Calculated properties

According to r2SCAN+U, La2NiO4 (I4/mmm) (remark: has imaginary modes) has a maximum imaginary frequency in the phonon spectrum (given as negative) of -100 cm⁻¹, a high-frequency edge of the phonon DOS of 725 cm⁻¹ and a highest zone-center longitudinal optical phonon frequency of 699 cm⁻¹.

At the r²SCAN level, D023-ZrGa3 (I4/mmm) shows an a-axis resistivity at room temperature of 10 μΩ cm and an electrical resistivity along the c axis at room temperature of 25 μΩ cm.

According to r2SCAN+rVV10, C7H9ClN4O2 (P-1) has an electron effective mass mn* (density of states) of 9.7 m₀, an effective density of states in the conduction band at room temperature of 7.6e+20 cm^-3, a CB1–CB2 separation of 0.01 eV, a hole effective mass of 12 m₀, a mh* (DOS) of 9.1 m₀ and a NV (300 K) of 6.9e+20 cm^-3.

According to r2SCAN+rVV10, Ba2HBr2F (P-4m2) (at 300 K) has a lattice thermal conductivity (kL) of 3.3 W/m·K, an isotopically pure lattice thermal conductivity of 3.3 W/m·K, a lattice thermal conductivity at a grain size of 100 nm of 2.6 W/m·K, a lattice thermal diffusivity αL of 2.3 mm²/s, an isochoric heat capacity Cv of 1.43 MJ/(m³ K) and an anharmonic phonon linewidth as a percentage of phonon frequency (weighted by heat capacity) of 1.8.

At the r²SCAN level, Ti2CBi (P63/mmc) shows a wavelength of the reflectance dip of 480 nm and a dip reflectance of 44 %.

At the PBEsol level, BaMnSb (P4/nmm) (remark: not the ground state) shows a lowest optical phonon frequency at Γ (imaginary shown as negative) of 37.73 cm⁻¹.

At the PBEsol level, BiCdO2Cl (P21/m) shows a cell length a of 6.065 Å, a unit-cell parameter b of 4.169 Å, a cell length c of 7.530 Å and an interaxial angle β of 99.57 °. Experimentally, it has a = 7.588, b = 4.14, c = 6.059 Å (293 K, powder X-ray diffraction, on the paper's own axes).

At the r²SCAN level, MoAl3 (C2/m) shows an elastic modulus c44 of 128 GPa, an elastic modulus c55 of 94.3 GPa, an elastic modulus c66 of 132 GPa, an elastic modulus c15 of 2.0 GPa, an elastic modulus c25 of -1.3 GPa and an elastic modulus c35 of -23.0 GPa.